formula & symmetry & system & experimental value & theory & remark & result \\
\hline
Na2MnSnS4 & I-4 & +2% biaxial strain in the (001) plane & - & PBEsol & doubtful: it relaxed to a cell whose proportions differ from the given one's by over 8% & highest zone-centre vibration of the computed cell 340.3 cm⁻¹; largest spin moment on one atom 4.048 μB; energy relative to the unstrained cell 1.133 meV/atom; mean in-plane stress, positive in tension 0.397 GPa \\
Al$_2$O$_3$ & C2/c & - & Al2O3 (R-3c): volume = 8.49 Å³/atom (298 K, diffraction) & r²SCAN & - & volume 9.3 Å³/atom \\
Ba$_2$CaWO$_6$ & I4/m & substitutional N impurity at the O site (N$_{O}$), reduced coordinates (0, 0, 0.27), position 4e & - & r²SCAN with HSE06 band edges & - & emission width at 300 K (electron capture at charge 0) 0.74 eV \\
AgAuCdSiS$_4$ & I$\bar{4}$ & - & - & AM05 & - & calculated smallest direct gap 0.619 eV \\
In$_2$AlP$_3$ & I$\bar{4}$m2 & - & - & r²SCAN & signs depend on the cell's orientation & Pockels coefficient (r51) -1.80 pm/V; Pockels coefficient (r13) -1.66 pm/V \\
BaMgPt2In & I-4m2 & - & - & r²SCAN & - & width of hyperbolic range 0.00 eV; mean interband ε2 from 800 to 2500 nm 30 \\
Sc$_2$Cu$_2$In & P4$_2$/mnm & - & - & r²SCAN & - & mean Bader basin volume (Sc) 11.6 Å³; mean Bader basin volume (Cu) 19.9 Å³; mean Bader basin volume (In) 26.1 Å³ \\
Nb$_3$AuZn & P2$_1$3 & - & - & r²SCAN & - & shear modulus 71 GPa; Young's modulus 187 GPa \\